Computed values

According to r2SCAN+rVV10, RbBaBr3 (R3c) has a G-modulus of 4 GPa and an E of 10 GPa.
At the r2SCAN level, ScMnAl (Imma) shows a mean formation energy of a set of vacancies of 2.04 eV.
According to PBEsol, TlLa$_{2}$O$_{2}$ (I4/mmm, tetragonal) has a largest site-resolved magnetic moment of 0.38 μB, a magnetization of 0.00 T, an abs((N_↑ − N_↓)/(N_↑ + N_↓)) at E$_{F}$ of 0.00 % and a ferromagnetic stabilization energy relative to the lowest competing magnetic order of -5 meV per magnetic atom.
At the r2SCAN+rVV10 with HSE06 band edges level, In on Cd's site in CdAl4Sb4S (R3m) (in the growth that favours it most) shows a formation energy in the +1 charge state with the Fermi level at the valence band maximum of 0.26 eV and a formation energy in the -1 charge state with the Fermi level at the valence band maximum of 2.06 eV.
At the r2SCAN level, Pb5O4(SO4) (P21/c) shows a 46 component of the elastic stiffness tensor in Voigt notation of 2.7 GPa.
At the LDA level, α-PbO2-type GeO2 (Pbcn) (-1% biaxial strain in the (010) plane) shows a volume of 9.1 Å³ per atom. In experiments on unstrained GeO2 (P42/mnm), the volume is 9.20 Å³/atom (diffraction).
At the r2SCAN level, Nb$_{2}$VGa$_{2}$ (P4/mbm, tetragonal) shows a N(E$_{F}$) of 0.44 per eV per atom.
According to r2SCAN+rVV10, the (110) surface of Te2SeO7 (Pmn21) (ending in O over O and O) has an outward shift δz of outer O atoms with respect to mid-slab of 0.03 Å.